Simulation summary

G-phase Nb6Co16Ge7 | DFT-r2SCAN | largest sphere-integrated spin magnetic moment 1.38 Bohr magnetons | energy of the most stable non-altermagnetic spin configuration with respect to the most stable altermagnetic one -70 meV per magnetic atom
HfTi6In5 [Immm] | DFT-r2SCAN | largest sphere-integrated spin magnetic moment 1.08 Bohr magnetons | average spin splitting within 1 eV below the valence band maximum 0.044 eV | mean spin splitting ⟨ΔEs⟩ of the empty bands (lowest 1 eV) 0.041 eV | maximum current spin polarization 20 % | energy of the most stable non-altermagnetic spin configuration with respect to the most stable altermagnetic one 0.3 meV per magnetic atom
Bi2NiO6 [Pnnm] | r2SCAN+U | largest sphere-integrated spin magnetic moment 1.64 Bohr magnetons | energy of the most stable non-altermagnetic spin configuration with respect to the most stable altermagnetic one -5.3 meV per magnetic atom
Mo4Cr [I4/m] | DFT-r2SCAN | largest sphere-integrated spin magnetic moment 1.53 Bohr magnetons
NiFeO(PO4) [Pnma] | r2SCAN+U | largest sphere-integrated spin magnetic moment 3.90 Bohr magnetons | average spin splitting within 1 eV below the valence band maximum 0.024 eV | mean spin splitting ⟨ΔEs⟩ of the empty bands (lowest 1 eV) 0.004 eV | energy of the most stable non-altermagnetic spin configuration with respect to the most stable altermagnetic one 5.6 meV per magnetic atom
U2Co3Si [P63/mmc] | DFT-r2SCAN | largest sphere-integrated spin magnetic moment 0.90 Bohr magnetons | energy of the most stable non-altermagnetic spin configuration with respect to the most stable altermagnetic one -15 meV per magnetic atom
VMoAs2 [Pmc21] | DFT-r2SCAN | largest sphere-integrated spin magnetic moment 1.31 Bohr magnetons | energy of the most stable non-altermagnetic spin configuration with respect to the most stable altermagnetic one -44 meV per magnetic atom
NaGaNpO5 [C2/c] | r2SCAN+U | largest sphere-integrated spin magnetic moment 1.05 Bohr magnetons | energy of the most stable non-altermagnetic spin configuration with respect to the most stable altermagnetic one -0.5 meV per magnetic atom
Mn3PtS8 [R-3m] | r2SCAN+rVV10 | largest sphere-integrated spin magnetic moment 2.98 Bohr magnetons
BaFe(AsO4)2 [C2/m] | r2SCAN+U | largest sphere-integrated spin magnetic moment 3.39 Bohr magnetons
ZrTaZn4 [F-43m] | DFT-r2SCAN | largest sphere-integrated spin magnetic moment 0.66 Bohr magnetons
Ba2MnO4 [Pnma] | r2SCAN+U | largest sphere-integrated spin magnetic moment 2.30 Bohr magnetons | energy of the most stable non-altermagnetic spin configuration with respect to the most stable altermagnetic one -5.2 meV per magnetic atom
TaFeRuGe [F-43m] | DFT-r2SCAN | largest sphere-integrated spin magnetic moment 1.98 Bohr magnetons
Mn2O(PO4) [P-1] | r2SCAN+U | largest sphere-integrated spin magnetic moment 4.09 Bohr magnetons
MnCoAl12 [Amm2] | DFT-r2SCAN | largest sphere-integrated spin magnetic moment 1.22 Bohr magnetons
NH4VBr3 [P63] | r2SCAN+U+rVV10 | largest sphere-integrated spin magnetic moment 2.54 Bohr magnetons | energy of the most stable non-altermagnetic spin configuration with respect to the most stable altermagnetic one -0.6 meV per magnetic atom
Sc4Ga3 [R-3] | DFT-r2SCAN | largest sphere-integrated spin magnetic moment 0.53 Bohr magnetons
Zr6FeCo [Amm2] | DFT-r2SCAN | largest sphere-integrated spin magnetic moment 1.71 Bohr magnetons
Cs2Cu3CoF12 [P1] | r2SCAN+U | largest sphere-integrated spin magnetic moment 3.07 Bohr magnetons
Zn3MnSe4 [P-43m] | DFT-r2SCAN | largest sphere-integrated spin magnetic moment 4.13 Bohr magnetons
Sr2CrSbO6 [P21/c] | r2SCAN+U | largest sphere-integrated spin magnetic moment 2.43 Bohr magnetons | energy of the most stable non-altermagnetic spin configuration with respect to the most stable altermagnetic one -1.9 meV per magnetic atom [expt.: Sr2CrSbO6 (P-1): ordered moment 2.368 μB (for Cr, 2 K, neutron powder diffraction)]
La3Fe7Al2 [R-3m] | DFT-r2SCAN | largest sphere-integrated spin magnetic moment 2.81 Bohr magnetons
Cr5O2(PO4)2 [P-1] | r2SCAN+U | largest sphere-integrated spin magnetic moment 3.05 Bohr magnetons
CoNiGe [P63/mmc] | DFT-r2SCAN | largest sphere-integrated spin magnetic moment 1.56 Bohr magnetons | energy of the most stable non-altermagnetic spin configuration with respect to the most stable altermagnetic one -205 meV per magnetic atom